Simulation summary

Compound & Symmetry & Case & Method & Result & expt. \\
\hline
NdSbTe & #129 & - & r2SCAN+rVV10 & density 7.31 g/cm³; energy above competing phases -97 meV/atom; states at Fermi level 0.22 per eV per atom & - \\
zinc-blende CdS & F-43m & at 6 GPa & Stillinger-Weber (force field) & volume 22.8 Å³/atom & CdS (F-43m) at ambient pressure: volume 24.81 Å³/atom (diffraction) \\